First-principles data

revPBE gives hcp scandium (P63/mmc, hexagonal) an average volume per atom of 25.3 Å³/atom. As measured, it has a volume of 24.81 Å³/atom (diffraction).